DFT results

crystal	space group	system	functional	remark	result	measured
monoclinic SrIr2Sb2	P2_1/m, #11	-	r2SCAN	-	unscreened plasma energy of the conduction electrons 3.71 eV; lowest principal unscreened plasma frequency 2.37 eV; lowest bulk plasmon energy 16.34 eV; plasmonic quality factor −ε1/ε2 at 633 nm 0.32; total solar absorptance of an opaque surface 43 %; T_lum (film thickness 10 nm) 35 %	-
orthorhombic InAl2As3(100) surface	Pmn2_1, #31	12.3 Å thick film	r2SCAN	-	surface EA 4.0 eV	-
tetragonal Ba2Ca2Bi2S	I4/mmm, #139	-	r2SCAN+rVV10	-	EFG Vzz (S) 1.65 ×10²¹ V/m²; asymmetry parameter of the electric field gradient at S 0.00; magnitude of e²qQ/h at the S site 2.77 MHz; maximum sulfur nuclear quadrupole resonance (NQR) frequency 1.39 MHz	-
rhombohedral AlGaB2N3Sb	R3m, #160	periodic 2/2 multilayer	rev-vdW-DF2	-	calculated energy band gap 0.0 eV	-
α-zinc metaphosphate	C2/c, #15	native O interstitial (O_i)	r2SCAN with HSE06 band edges	further charges may be stable	zero-phonon line for electron capture in charge state 0 3.80 eV	-
PuTiBr6	C2/m	-	r2SCAN+U+rVV10	-	formation energy per atom -1.6 eV atom⁻¹	-
Cs2U2O7	C2/m	electrons	r2SCAN+SOC	The undoped crystal's own electrons and holes change the coefficient by 10 μV/K or more up to 10¹⁸ per cm³ at 900 K, and the second set's often at heavier doping and lower temperature too. Those values hang on the gap, and on giving electrons and holes the same relaxation time. r2SCAN usually makes a gap too narrow. HSE06 gives these bands a gap of 2.96 eV	maximum power factor per unit relaxation time (PF/τ) at 300 K 8.0 ×10¹⁰ W/(m K² s); maximum power factor per unit relaxation time (PF/τ) at 600 K 11 ×10¹⁰ W/(m K² s); maximum power factor per unit relaxation time (PF/τ) at 900 K 12 ×10¹⁰ W/(m K² s)	-
tetragonal La2Ni4ZnP3	P-4m2, #115	-	r2SCAN	-	bulk elastic modulus 135 GPa	-
tetragonal Zr5Al3	I4/mcm, #140	-0.75% uniaxial deformation along [001]	PBEsol	-	V/N 20 Å^3/atom	-
tetragonal NbCoAl5	P4/mmm, #123	neutral Al vacancy (V_Al) (12-fold site), 28-atom supercell, referenced to the pure elements	OFR2	doubtful: it includes the strain energy of another functional's geometry	formation enthalpy 1.0 eV	-
LaPd6As4	P-6m2	-	r2SCAN	-	ratio of absorption cross-section to particle volume for a small sphere suspended in water at wavelengths of 400 to 700 nm 19 μm²/μm³; ratio of absorption cross-section to particle volume for a small sphere suspended in water at wavelengths of 700 to 1350 nm 6.8 μm²/μm³	-
hexagonal Bi2Ge3O9	P6_3/m, #176	-	r2SCAN	-	vib. free energy (50 K) 67 meV per atom; vib. free energy (100 K) 65 meV per atom; vib. free energy (200 K) 52 meV per atom; vib. free energy (298 K) 32 meV per atom; vib. free energy (600 K) -65 meV per atom; vib. free energy (1000 K) -248 meV per atom	-
Cu3Al(100) grown on CdTe(110)	-	-	r2SCAN+rVV10	-	smallest cross-interface atomic separation 2.56 Å; interface dipole Δ 0.610 eV	-
amorphous Ga73Si27 oxide	-	-	r2SCAN	a learned potential made the glass	low-frequency dielectric constant 8.608	-
C12H17ClFNO	P21	-	HSE06	-	calculated direct band gap 5.20 eV; calculated Eg^SOC 5.20 eV	-
33R-SiC	R3m	+0.5% biaxial strain in the (11-20) plane	PBEsol	-	lowest ω_opt(Γ) (< 0 if imaginary) 81.44 cm⁻¹; average electronic part of the relative permittivity 7.207; long-wavelength refractive index n∞ averaged over polarisation directions 2.685	unstrained SiC (trigonal): refractive index = 2.654 (293 K); unstrained SiC (α): electronic permittivity = 6.7 (from n squared)
R-3m PtCoO2(0001) on I-42d CuInSe2(110)	-	-	r2SCAN+rVV10	-	smallest cross-interface atomic separation 2.38 Å; interface dipole Δ 0.956 eV	-
monoclinic NbSbO4	Pc, #7	-	r2SCANh	-	calculated energy band gap 2.7 eV	NbSbO4 (Pna21): band gap = 3.1 eV (powder, diffuse reflectance)
Ti4MoIr3	I4/mmm	(100) surface, 10.9 Å film	PET-OMAD-S (machine-learned potential)	-	surface energy σ 2.4 J/m2	-
orthorhombic Y4BiS2	Cmcm, #63	-	r2SCAN+rVV10	-	real part of the dielectric function at 633 nm -0.84; ε2 at 633 nm 11	-
BaSr2MgSi2O8	P-3m1	holes	HSE06+SOC	-	maximum power factor per unit relaxation time (PF/τ) at 300 K 19 ×10¹⁰ W/(m K² s); maximum power factor per unit relaxation time (PF/τ) at 600 K 31 ×10¹⁰ W/(m K² s); maximum power factor per unit relaxation time (PF/τ) at 900 K 36 ×10¹⁰ W/(m K² s)	-
tetragonal Ag2MnGaSe4	I-4, #82	-	r2SCAN+rVV10	-	formation energy per atom -0.5 eV atom⁻¹	-
Ag3AsS2Te2	C2	-	HISS	-	calculated lowest direct band-gap energy E_dir 1.384 eV	-
tetragonal Mg2WPt9	P4/mmm, #123	-	r2SCAN	-	bulk elastic modulus 230 GPa	-
orthorhombic RbCeHgO3	Imm2, #44	-	r2SCAN	-	calculated energy band gap 0.0 eV	-
trigonal Ga3Al3N2Sb4	P3m1, #156	-	r2SCAN	without LO-TO splitting	highest Γ-point phonon frequency 700 cm⁻¹	-
triclinic Li16Tl15Zn16AuS32	P1, #1	-	r2SCANh	-	volumetric mass density 5.36 g/cm³	-
olivine-type Mg2GeS4	-	Ge antisite on the S site (Ge_S), defect on 8d at 0.17, 0.52, 0.25, under the growth conditions where it forms most easily	r2SCAN with HSE06 band edges	-	formation energy with the Fermi level at midgap 2.96 eV	-
tetragonal FeCu4Zn5	P4/mmm, #123	-	r2SCAN	-	iron 3d occupation number per atom 6.9; normalized first moment of the occupied Fe 3d projected density of states about EF -2.74 eV; copper 3d occupation number per atom 9.8; normalized first moment of the occupied Cu 3d projected density of states about EF -3.41 eV; zinc 3d occupation number per atom 10; normalized first moment of the occupied Zn 3d projected density of states about EF -7.75 eV	-
monoclinic Y5HfN4	C2/m, #12	-	r2SCAN	-	magnetic moment per atom 0.0 μB per atom	-
Rb2ScUSe4	P2/m	-	r2SCAN+rVV10	-	EFG Vzz (Sc) 0.74 ×10²¹ V/m²; asymmetry parameter of the electric field gradient at Sc 0.74; magnitude of e²qQ/h at the Sc site 3.94 MHz; maximum scandium nuclear quadrupole resonance (NQR) frequency 0.796 MHz	-
tetragonal Ni9Zn2Sn	P4/mmm, #123	-	r2SCAN	-	magnetic moment per atom 0.3 μB per atom	-